DFT (LDA) run on Cu2O2Sr in I41/amd finished: calculated energy band gap = 1.66 eV [experiment: band gap 3.3 eV]
hybrid DFT (HSE06) run on Cl4K2Se in I4/mmm, on the lattice of K2TeCl4 finished: calculated energy band gap = 3.46 eV
DFT-PBEsol run on Heusler AlCo2Ti(1 1 0) surface, 6.1 Å film finished: calculated energy band gap = 0.00 eV
DFT (LDA) run on Ca3OSi in Imma, -4.5% biaxial strain in the (010) plane, other dimensions held finished: calculated energy band gap = 0.00 eV [experiment: unstrained Ca3OSi (Imma): band gap 0.87 eV (powder, diffuse reflectance)]
hybrid DFT (HSE06) run on Ni3O7Zn in R-3 finished: calculated energy band gap = 2.68 eV
hybrid DFT (HSE06) run on AuCuIn2S4 in I-4 finished: calculated energy band gap = 0.91 eV
DFT (LDA) run on Y2MnS4 in Fd-3m finished: calculated energy band gap = 0.38 eV
HISS run on Ca2N3P(0 0 1) surface in Cmce, 11.2 Å film finished: calculated energy band gap = 3.93 eV
r2SCAN+rVV10 run on Br2F4KV in C2/m finished: calculated energy band gap = 1.04 eV
hybrid DFT (HSE06) run on aluminum arsenate in C2221, -3% biaxial strain in the (001) plane finished: calculated energy band gap = 6.24 eV
DFT-PBEsol run on hafnium titanate in Cmmm finished: calculated energy band gap = 2.11 eV [experiment: HfTiO4 (orthorhombic, Pbcn): optical gap 3.42 eV (film, annealed, indirect allowed transition, XPS Hf:Ti 0.38:0.62, optical absorption)]
hybrid DFT (HSE06) run on C15H18O7 in P21 finished: calculated energy band gap = 5.03 eV
DFT (r2SCAN) run on K2O12SnTe3 in R-3m finished: calculated energy band gap = 1.82 eV
hybrid DFT (HSE06) run on Ag2SiSnSr in I4mm finished: calculated energy band gap = 0.00 eV
hybrid DFT (HSE06) run on CrF6V in R-3 finished: calculated energy band gap = 3.70 eV
hybrid DFT (HSE06) run on sodium trichloride in Pnma finished: calculated energy band gap = 3.96 eV